Co6MoNb [No. 187] by GGA-PBEsol -> resistivity ρ at 300 K 15 micro-ohm cm
rock-salt scandium arsenide, +2.4% biaxial strain in (001), no Poisson relaxation by r²SCAN -> resistivity ρ at 300 K 23 micro-ohm cm; vs experiment: unstrained ScAs (Fm-3m): resistivity 219 μΩ cm (powder, 300 K, four-lead)
KGaAl [P4/nmm] by GGA-PBEsol -> resistivity ρ at 300 K 47 micro-ohm cm
AgTi [No. 129], in the TiCd lattice by GGA-PBEsol -> resistivity ρ at 300 K 34 micro-ohm cm
fluorite-type Ga2Au, +2.4% uniaxial deformation along [001] by GGA-PBEsol -> resistivity ρ at 300 K 10 micro-ohm cm; vs experiment: unstrained Ga2Au (Fm-3m): resistivity 13 μΩ cm (295 K, quoted from Jan et al.)
CoNbP2 [No. 194] by r²SCAN -> resistivity ρ at 300 K 20 micro-ohm cm
rock-salt lanthanum monoselenide by r²SCAN -> resistivity ρ at 300 K 24 micro-ohm cm; vs experiment: resistivity 54.1 μΩ cm
Nb2MoCN2 [P3m1] by GGA-PBEsol -> resistivity ρ at 300 K 31 micro-ohm cm
B1 hafnium nitride, +2% (001) biaxial strain by GGA-PBEsol -> resistivity ρ at 300 K 13 micro-ohm cm; vs experiment: unstrained HfN (fcc, Fm-3m): resistivity 33 μΩ cm
ordered Ta0.5Nb0.5Mo [No. 123] by GGA-PBEsol -> resistivity ρ at 300 K 4 micro-ohm cm
ruthenium aluminide [No. 221], in the RuSi lattice by r²SCAN -> resistivity ρ at 300 K 5 micro-ohm cm; vs experiment: unstrained RuAl (Pm-3m): resistivity 14.3 μΩ cm (polycrystal, 300 K, van der Pauw)
Nb [Im-3m] by GGA-PBEsol -> resistivity ρ at 300 K 16 micro-ohm cm; vs experiment: resistivity 12.5 μΩ cm (273.15 K, high purity)